- tetragonal Ta8Pt in I4/mmm: PET-MAD-S 1.6 (machine-learned potential) E_form -0.2 eV/atom
- rhombohedral ordered ScSb0.5As0.5 in R-3m: r2SCAN shear elastic modulus 49 GPa, E-modulus 122 GPa
- orthorhombic La3CuO2S3 in Pnma, La_{Cu}, in the growth that favours it most: r²SCAN with HSE06 band edges (remark: further charges may be stable) defect formation energy at the valence band maximum (q = +2) 1.90 eV
- monoclinic Nb2WMo8(001) in C2/m, 13.6 Å film: r2SCAN E_vac − EF 3.6 eV
- cubic CuBC4N4 (copper(I) tetracyanoborate) in P-43m, Al_{N}, 1 in 16: r2SCAN substitution energy 4.4 eV
- a-Co–Fe–Ta–B (34 at.% Co, 29 at.% Fe, 13 at.% Ta and 24 at.% B): r2SCAN (remark: a learned potential made the glass) constant-volume specific heat (harmonic approximation, 100 K) 0.178 J g⁻¹ K⁻¹, constant-volume specific heat (harmonic approximation, 150 K) 0.248 J g⁻¹ K⁻¹, constant-volume specific heat (harmonic approximation, 200 K) 0.292 J g⁻¹ K⁻¹, constant-volume specific heat (harmonic approximation, 250 K) 0.321 J g⁻¹ K⁻¹, constant-volume specific heat (harmonic approximation, 300 K) 0.340 J g⁻¹ K⁻¹, constant-volume specific heat (harmonic approximation, 400 K) 0.363 J g⁻¹ K⁻¹
- cubic VCoNiZn in F-43m: r²SCAN + SOC total spin magnetisation (μ₀M_spin) 0.50 T
- orthorhombic LaCu5Al7 in Imm2: r2SCAN L* 83, CIELAB red-green coordinate a* 0.00, yellowness (b*) -1, metric chroma C*ab 1
- monoclinic Sr2IO5 in C2: r2SCAN E above hull 183 meV per atom, E_coh 4.19 eV/atom, density 4.32 g/cm³, formation energy with SOC -1.798 eV/atom
- trigonal NaPbYCl6 in P-31c: r²SCAN shifted to the HSE06 gap + SOC refractive index n (λ → ∞) 1.85, clamped-ion dielectric permittivity ε(∞) 3.41, refractive index at 589 nm 1.90, birefringence Δn at long wavelengths 0.017, refractive-index anisotropy at 589 nm 0.017, V-number 23
- BaTiO3 in Pm-3m, at 12 GPa: r2SCAN volume per atom 12 A^3/atom [measured: BaTiO3 (Pm-3m) at ambient pressure: volume = 12.86 Å³/atom (diffraction)]
- tetragonal Sr3SiO5 (tristrontium silicate) in P4/ncc: r2SCAN E_form -3.2 eV/atom
- tetragonal Mn14FeCo in P4/mmm: r2SCAN volume per atom 14 A^3/atom
- B2 TaW: r2SCAN rms Fermi velocity √⟨v_F²⟩ 0.72 ×10⁶ m/s, ħω_ln 13 meV, α²F(ω)/ω-weighted RMS phonon energy 17 meV, λ⟨ω²⟩ 130 meV², median phonon energy weighted by α²F(ω)/ω 17 meV, energy of the highest-frequency phonon mode 25 meV
- monoclinic Co15GeB16 in Cm: r2SCAN E_form -0.2 eV/atom
- tetragonal Ba2ZnF6 in I4/mmm, Er_{Ba}, in the growth that favours it most: r²SCAN with HSE06 band edges defect formation energy at the valence band maximum (q = +1) -3.98 eV, defect formation energy at the valence band maximum (q = -1) 6.77 eV
- orthorhombic La2Mg4PdCu in Amm2: r2SCAN volume per atom 24 A^3/atom
- hexagonal Mg7Mn in P-6m2: r2SCAN calculated band gap 0.0 eV
- C16H22N2O4S in P1: r²SCAN+rVV10 shifted to the HSE06 gap refractive index n (λ → ∞) 1.83, clamped-ion dielectric permittivity ε(∞) 3.35, refractive index at 589 nm 2.04, birefringence Δn at long wavelengths 0.595, refractive-index anisotropy at 589 nm 1.029, direct optical absorption onset E_onset at 1 μm⁻¹ 2.52 eV
- monoclinic Pd8ZnSi2 in C2/m: r2SCAN mean Bader charge on palladium atoms -0.32 e, mean Bader charge on zinc atoms 0.45 e, mean Bader charge on silicon atoms 1.04 e
- hexagonal Hf2MnGa3 in P63/mmc: r2SCAN Hf 5d PDOS per atom integrated over occupied states 3.1, hafnium 5d band centre (filled states only, Fermi level at zero) -1.92 eV, Mn 3d PDOS per atom integrated over occupied states 5.6, manganese 3d band centre (filled states only, Fermi level at zero) -2.63 eV, Ga 4s PDOS per atom integrated over occupied states 1.0, gallium 4s band centre (filled states only, Fermi level at zero) -7.27 eV
- BaZr4Se8 in R-3m: r²SCAN+rVV10 unscreened Drude ħω_p 2.68 eV, lowest bare plasma energy over all polarisations 0.68 eV, lowest plasmon excitation energy 1.18 eV, width of the transparency window above the plasmon 0.48 eV, opaque-surface solar absorptance α_sol 68 %, visible light transmission (VLT) through a 10 nm film 50 %
- calcium ferrite-type MgAl2O4 in Pnma, at 600 K: r2SCAN lattice thermal conductivity along the a axis 3.5 W/mK, b-axis lattice thermal conductivity 8.6 W/mK, c-axis lattice thermal conductivity 3.8 W/mK
- ZrTi2Ni2Pd2As4 in Pm: r2SCAN avg. Bader vol. (Zr) 13.3 Å^3, avg. Bader vol. (Ti) 10.6 Å^3, avg. Bader vol. (Ni) 12.8 Å^3, avg. Bader vol. (Pd) 18.4 Å^3, avg. Bader vol. (As) 20.3 Å^3